[r2SCAN] SrHfO3 (Pnma): equilibrium volume at 300 K = 13.79 Å3/atom, density at 300 K = 7.56 g/cm^3, B_static = 167 GPa, bulk modulus at 0 K = 163 GPa, bulk modulus at 300 K = 161 GPa, C_p(300 K) = 103.5 J/(mol K) [experimental value: density 7.6 g/cm³ (orthorhombic perovskite), heat capacity 103.9 J/(mol K) (300 K)]
[r2SCAN] zinc aluminate spinel (ZnAl2O4) (Fd-3m): equilibrium volume at 300 K = 9.52 Å3/atom, density at 300 K = 4.57 g/cm^3, B_static = 213 GPa, bulk modulus at 0 K = 206 GPa, bulk modulus at 300 K = 205 GPa, C_p(300 K) = 119.7 J/(mol K) [experimental value: volume 9.46 Å³/atom (diffraction), density 4.59 g/cm³ (spinel, X-ray density), bulk modulus 201.7 GPa (gahnite, powder, isothermal, third-order Birch-Murnaghan, unusually high K' = 7.62), heat capacity 119.36 J/(mol K) (298 K)]
[r2SCAN] monoclinic dysprosium sesquioxide (Dy2O3): equilibrium volume at 300 K = 13.82 Å3/atom, density at 300 K = 8.96 g/cm^3, B_static = 158 GPa, bulk modulus at 0 K = 154 GPa, bulk modulus at 300 K = 152 GPa, C_p(300 K) = 103.5 J/(mol K) [experimental value: Dy2O3 (Ia-3): volume 15.01 Å³/atom (diffraction), heat capacity 116.3 J/(mol K) (298.15 K, evaluated compilation); Dy2O3 (Mn2O3 type, Ia-3): bulk modulus 150.62 GPa (polycrystal, 298 K, adiabatic, resonance); Dy2O3 (bcc, Ia-3): density 8.15 g/cm³]
[r2SCAN] Hf3GeO8 (P-43m): equilibrium volume at 300 K = 10.75 Å3/atom, density at 300 K = 9.48 g/cm^3, B_static = 248 GPa, bulk modulus at 0 K = 243 GPa, bulk modulus at 300 K = 241 GPa, C_p(300 K) = 222 J/(mol K)
[r2SCAN] Cu2ZnSnS4 (I-42m): equilibrium volume at 300 K = 20.03 Å3/atom, density at 300 K = 4.55 g/cm^3, B_static = 77 GPa, bulk modulus at 0 K = 76 GPa, bulk modulus at 300 K = 74 GPa, C_p(300 K) = 184.0 J/(mol K) [experimental value: density 4.54 g/cm³ (kesterite, powder, measured density, not X-ray, direct density measurement); Cu2ZnSnS4 (I-4): heat capacity 190 J/(mol K) (polycrystal, 295 K, relaxation calorimetry); Cu2ZnSnS4 (ordered kesterite, I-4): bulk modulus 74 GPa (300 K, high-pressure powder XRD); Cu2ZnSnS4 (I-4): volume 20.02 Å³/atom (293 K, diffraction)]
[r2SCAN] TaRuSb (F-43m): equilibrium volume at 300 K = 19.53 Å3/atom, density at 300 K = 11.44 g/cm^3, B_static = 192 GPa, bulk modulus at 0 K = 190 GPa, bulk modulus at 300 K = 187 GPa, C_p(300 K) = 71.1 J/(mol K)
[r2SCAN] cubic diamond (carbon) (C): equilibrium volume at 300 K = 5.71 Å3/atom, density at 300 K = 3.49 g/cm^3, B_static = 451 GPa, bulk modulus at 0 K = 436 GPa, bulk modulus at 300 K = 436 GPa, C_p(300 K) = 6.1 J/(mol K) [experimental value: volume 5.67 Å³/atom (283 K, diffraction), density 3.52 g/cm³ (diamond, natural), bulk modulus 442 GPa (cubic, 298 K), heat capacity 6.06 J/(mol K) (diamond, 298 K)]
[r2SCAN] CrB-type NbB (Cmcm): equilibrium volume at 300 K = 11.51 Å3/atom, density at 300 K = 7.48 g/cm^3, B_static = 271 GPa, bulk modulus at 0 K = 266 GPa, bulk modulus at 300 K = 264 GPa, C_p(300 K) = 37.2 J/(mol K) [experimental value: volume 11.39 Å³/atom (diffraction), density 7570 kg/m³, or 7.57 g/cm³ (δ, CrB type)]
[r2SCAN] magnesium carbodiimide (MgCN2) (R-3m): equilibrium volume at 300 K = 11.04 Å3/atom, density at 300 K = 2.42 g/cm^3, B_static = 96 GPa, bulk modulus at 0 K = 92 GPa, bulk modulus at 300 K = 90 GPa, C_p(300 K) = 65.2 J/(mol K)
[r2SCAN] Mn5Ge3 (P63/mcm): equilibrium volume at 300 K = 14.27 Å3/atom, density at 300 K = 7.17 g/cm^3, B_static = 100 GPa, bulk modulus at 0 K = 95 GPa, bulk modulus at 300 K = 87 GPa, C_p(300 K) = 194.4 J/(mol K)
[r2SCAN] Rh2Al5 (P63/mmc): equilibrium volume at 300 K = 15.27 Å3/atom, density at 300 K = 5.29 g/cm^3, B_static = 142 GPa, bulk modulus at 0 K = 139 GPa, bulk modulus at 300 K = 136 GPa, C_p(300 K) = 156.8 J/(mol K)
[r2SCAN] In7GaO12 (C2/c): equilibrium volume at 300 K = 12.80 Å3/atom, density at 300 K = 6.91 g/cm^3, B_static = 172 GPa, bulk modulus at 0 K = 168 GPa, bulk modulus at 300 K = 165 GPa, C_p(300 K) = 400 J/(mol K)
[r2SCAN] ZnAlON (Pmc21): equilibrium volume at 300 K = 11.13 Å3/atom, density at 300 K = 4.56 g/cm^3, B_static = 172 GPa, bulk modulus at 0 K = 167 GPa, bulk modulus at 300 K = 166 GPa, C_p(300 K) = 70.4 J/(mol K)
[r²SCAN+U] Mg2VO4 (I41/amd): equilibrium volume at 300 K = 10.44 Å3/atom, density at 300 K = 3.72 g/cm^3, B_static = 169 GPa, bulk modulus at 0 K = 164 GPa, bulk modulus at 300 K = 162 GPa, C_p(300 K) = 129.5 J/(mol K) [experimental value: Mg2VO4 (spinel, Fd-3m): density 3.66 g/cm³ (X-ray density)]
[r2SCAN] La2Sn2O7 (Fd-3m): equilibrium volume at 300 K = 14.17 Å3/atom, density at 300 K = 6.68 g/cm^3, B_static = 173 GPa, bulk modulus at 0 K = 169 GPa, bulk modulus at 300 K = 167 GPa, C_p(300 K) = 222 J/(mol K) [experimental value: bulk modulus 190 GPa (polycrystal, ultrasonic resonance)]
[r2SCAN] manganese thiochromite (MnCr2S4) (C2/m): equilibrium volume at 300 K = 17.64 Å3/atom, density at 300 K = 3.86 g/cm^3, B_static = 70 GPa, bulk modulus at 0 K = 69 GPa, bulk modulus at 300 K = 67 GPa, C_p(300 K) = 157.5 J/(mol K) [experimental value: MnCr2S4 (Fd-3m): volume 18.45 Å³/atom (diffraction)]
[r2SCAN] FeB4 (Pnnm): equilibrium volume at 300 K = 7.20 Å3/atom, density at 300 K = 4.57 g/cm^3, B_static = 273 GPa, bulk modulus at 0 K = 263 GPa, bulk modulus at 300 K = 261 GPa, C_p(300 K) = 75.5 J/(mol K) [experimental value: volume 7.28 Å³/atom (diffraction), bulk modulus 252 GPa (orthorhombic Pnnm, 300 K, single crystal X-ray diffraction in diamond anvil cell)]
[r2SCAN] CuMgVO4 (Cmcm): equilibrium volume at 300 K = 11.15 Å3/atom, density at 300 K = 4.32 g/cm^3, B_static = 130 GPa, bulk modulus at 0 K = 125 GPa, bulk modulus at 300 K = 121 GPa, C_p(300 K) = 135.8 J/(mol K)
[r2SCAN] InGaO3 (R-3): equilibrium volume at 300 K = 11.24 Å3/atom, density at 300 K = 6.87 g/cm^3, B_static = 200 GPa, bulk modulus at 0 K = 195 GPa, bulk modulus at 300 K = 193 GPa, C_p(300 K) = 97.5 J/(mol K) [experimental value: InGaO3 (P63/mmc): volume 11.42 Å³/atom (diffraction)]
[r²SCAN+rVV10] Ga4BiAs3 (P-43m): equilibrium volume at 300 K = 24.76 Å3/atom, density at 300 K = 5.97 g/cm^3, B_static = 64 GPa, bulk modulus at 0 K = 64 GPa, bulk modulus at 300 K = 63 GPa, C_p(300 K) = 188.8 J/(mol K)
[r2SCAN] rhombohedral lanthanum gallium oxide (LaGaO3): equilibrium volume at 300 K = 11.94 Å3/atom, density at 300 K = 7.14 g/cm^3, B_static = 187 GPa, bulk modulus at 0 K = 182 GPa, bulk modulus at 300 K = 178 GPa, C_p(300 K) = 103.0 J/(mol K) [experimental value: volume 11.91 Å³/atom (diffraction); LaGaO3 (Pnma): bulk modulus 165 GPa (second-order Birch-Murnaghan fit to published V-P data); LaGaO3 (perovskite, Pnma): density 7.208 g/cm³ (from unit-cell volume)]
[r2SCAN] vanadium(II) selenide (VSe) (P63/mmc): equilibrium volume at 300 K = 18.63 Å3/atom, density at 300 K = 5.79 g/cm^3, B_static = 83 GPa, bulk modulus at 0 K = 82 GPa, bulk modulus at 300 K = 80 GPa, C_p(300 K) = 47.4 J/(mol K) [experimental value: volume 16.59 Å³/atom (diffraction)]
[r2SCAN] BaY2ZnO5 (Pnma): equilibrium volume at 300 K = 14.01 Å3/atom, density at 300 K = 6.06 g/cm^3, B_static = 137 GPa, bulk modulus at 0 K = 134 GPa, bulk modulus at 300 K = 131 GPa, C_p(300 K) = 192.6 J/(mol K) [experimental value: volume 13.81 Å³/atom (diffraction)]
[r2SCAN] Mg2SeS (P3m1): equilibrium volume at 300 K = 24.63 Å3/atom, density at 300 K = 2.69 g/cm^3, B_static = 54 GPa, bulk modulus at 0 K = 53 GPa, bulk modulus at 300 K = 53 GPa, C_p(300 K) = 90.0 J/(mol K)
[r²SCAN+rVV10] CuIn2AsTe2 (I-4m2): equilibrium volume at 300 K = 29.48 Å3/atom, density at 300 K = 5.85 g/cm^3, B_static = 55 GPa, bulk modulus at 0 K = 54 GPa, bulk modulus at 300 K = 53 GPa, C_p(300 K) = 145.2 J/(mol K)
[r²SCAN+rVV10] SrGa2Se4 (Cccm): equilibrium volume at 300 K = 26.90 Å3/atom, density at 300 K = 4.79 g/cm^3, B_static = 35 GPa, bulk modulus at 0 K = 34 GPa, bulk modulus at 300 K = 33 GPa, C_p(300 K) = 168.0 J/(mol K)
[r2SCAN] Cu2In2O5 (Pna21): equilibrium volume at 300 K = 12.02 Å3/atom, density at 300 K = 6.70 g/cm^3, B_static = 144 GPa, bulk modulus at 0 K = 142 GPa, bulk modulus at 300 K = 141 GPa, C_p(300 K) = 180.9 J/(mol K) [experimental value: volume 11.85 Å³/atom (diffraction)]
[r2SCAN] Zn4SeS3 (P-43m): equilibrium volume at 300 K = 20.52 Å3/atom, density at 300 K = 4.42 g/cm^3, B_static = 75 GPa, bulk modulus at 0 K = 74 GPa, bulk modulus at 300 K = 73 GPa, C_p(300 K) = 184.0 J/(mol K)